With LDA, we obtain for CsCl-type CoSi ((001) biaxial strain, ε∥ = -2.25%, ε⊥ = 0) a density of states within about 0.2 eV of the Fermi energy of 0.985 states/eV per atom, a mean Fermi velocity ⟨vF⟩ of 2.644 10⁵ m/s, a spin polarization near EF of -19.34 % and a largest local magnetic moment (spin contribution) of 0.155 Bohr magnetons. Calculations on the Mössbauer signal from 121Sb nuclei in TiPdSb in Pnma with r2SCAN yield a Sb Mössbauer shift δ (w.r.t. InSb) of 2.49 mm/s, a quadrupole coupling eQV_zz at the Sb site of -3.53 mm/s, an EFG Vzz (Sb) of 8.05 ×10²¹ V/m² and an electric field gradient asymmetry η at the antimony nucleus of 0.39. Calculations on VS in Pnma with SevenNet-0 (machine-learned potential) yield a mean atomic volume of 13 A^3/atom. Experiment gives VS (Pnma) a volume of 14.11 Å³/atom (diffraction). Calculations on Al_{Pd}⁰ in Ba₂Pd₆AlB in C2/m (30-site supercell, all Δμ = 0 relative to the elemental phases) with r2SCAN yield an energy of formation of 0.4 eV. With r2SCAN+rVV10 shifted to the HSE06 gap, we obtain for ordered AgAlTe₀.₅Se₁.₅ in C2 a computed E_onset − Eg of 0.17 eV, a direct absorption onset at α = 10 μm⁻¹ of 3.52 eV, a direct optical absorption coefficient α at λ = 589 nm of 0.00 per μm and a theoretical maximum power conversion efficiency of a 0.5 μm thick solar cell from direct absorption of 14.8 %. With r2SCAN, we obtain for the Cu 2p core level of L12 Ni₃Cu (reference: copper, in space group 225) an EB referred to the Fermi level of 932.49 eV, a core-level shift of -0.21 eV, an initial-state contribution to the binding energy shift of 0.09 eV and a screening correction to the initial-state core-level shift of -0.30 eV. Calculations on La2NiC4 in Ibam with r2SCAN yield a formation enthalpy of -0.3 eV/atom. With r2SCAN with HSE06 band edges, we obtain for Vac_{Mo} in Bi₃InMo₂O₁₂ in C2/c (at the chemical potential limit most favorable to the defect) (remark: further charges may be stable) a charge-state -6 formation energy (EF at the VB maximum) of 17.80 eV.